First-principles data

Compound  Symmetry  Case  Theory  Electronic heat capacity coefficient [mJ/(mol K²)]  lab value
GaCo$_{3}$Sc$_{2}$(10$\bar{1}$0)  P6$_{3}$/mmc  d$_{slab}$ = 8.6 Å  PBEsol+DMFT  34.554  -
WTiS$_{2}$Te$_{2}$  P$\bar{6}$m2  -  PBEsol+DMFT  7.410  -
RuTa$_{5}$  Cmmm  -  PBEsol+DMFT  11.094  -
V4Nb2MoWSe16  Amm2  -  PBEsol+DMFT  87.82  -
SnGaRu$_{4}$Sc$_{2}$  P4/mmm  -  PBEsol+DMFT  24.672  -
Co9ZnGa2  P4/mmm  -4.5% biaxial strain in the (001) plane, other dimensions held  PBEsol+DMFT  100.00  -
AgHg$_{2}$RhMg$_{4}$  R$\bar{3}$m  -  PBEsol+DMFT  6.816  -
ZrNbTiN3  P6322  -  PBEsol+DMFT  9.444  -
CoLaP  I4$_{1}$md  (001) in-plane biaxial strain of +0.8%  PBEsol+DMFT  12.132  -
RhPt5  Cmmm  +3% biaxial strain in the (010) plane  PBEsol+DMFT  31.542  -
Sc2FeRu3C2P2  Cm  -  PBEsol+DMFT  10.33  -
FeB-type manganese monoboride (MnB)  -  -  PBEsol+DMFT  19.440  Sommerfeld coefficient 5.48 mJ/(mol K²)
RuPt  P4/mmm  -  PBEsol+DMFT  7.470  -
Co$_{2}$Ir$_{3}$Mo  P$\bar{6}$m2  -  PBEsol+DMFT  58.668  -
VNbN$_{2}$  Imm2  +1.2% strain applied along the [001] axis  PBEsol+DMFT  0.780  -
Ir$_{2}$NiTa  I$\bar{4}$m2  -  PBEsol+DMFT  14.672  -
ScPdBi  F-43m  on the lattice of LaPdBi  PBEsol+DMFT  0.426  -
Hf5TiTe6  P-62m  -  PBEsol+DMFT  4.02  -
RuMn  Pmma  -  PBEsol+DMFT  7.324  -
Rh$_{2}$SrO$_{6}$  P$\bar{3}$1m  -  PBEsol+DMFT  37.422  -
Fe$_{2}$NiSe$_{4}$  C2/m  (001) biaxial strain, ε$_{∥}$ = -2.25%, ε$_{⊥}$ = 0  PBEsol+DMFT  84.21  -
Nb4VSn2  R-3m  (10-11) surface, 8.0 Å film  PBEsol+DMFT  25.368  -
Fe3GaN  Pm-3m  -  PBEsol+DMFT  57.55  -
Al$_{2}$Cu$_{2}$Co(110)  I4mm  d$_{slab}$ = 4.2 Å  PBEsol+DMFT  32.825  -
divanadium trisulfide (V2S3)  R$\bar{3}$c  -  PBEsol+DMFT  6.920  -
IrRu$_{2}$Si$_{3}$  P4/mmm  -  PBEsol+DMFT  7.662  -
WNbV$_{2}$Te$_{8}$  Pmm2  -  PBEsol+DMFT  54.91  -
Co4Ni  Immm  -  PBEsol+DMFT  78.25  -
Ni$_{8}$Zr  I4/mmm  -  PBEsol+DMFT  67.464  -
V$_{3}$ZrN$_{4}$  Pm$\bar{3}$m  -  PBEsol+DMFT  34.072  -
PdMn$_{2}$Hf$_{3}$  P4/mmm  -  PBEsol+DMFT  11.622  -
cobalt ditelluride (CoTe2)  C2/m  -  PBEsol+DMFT  3.987  CoTe2 (Pnnm): Sommerfeld coefficient 12.45 mJ/(mol K²) (below 7 K, from the heat capacity, on a single crystal)